DFT results

CuIrS3 (space group P3m1); r²SCAN; volume: 16.9 Å³/atom
cubic barium fluoride; PET-OMAD-S (machine-learned potential); volume: 19.5 Å³/atom; vs observed: volume 19.86 Å³/atom (diffraction)
cadmium telluride (CdTe), ε_biax = -0.5% in the (110) plane; r2SCAN+D4; volume: 34.6 Å³/atom; vs observed: unstrained CdTe (F-43m): volume 34.01 Å³/atom (diffraction)
rock salt lanthanum antimonide; PBEsol; volume: 33.6 Å³/atom; vs observed: volume 34.35 Å³/atom (diffraction)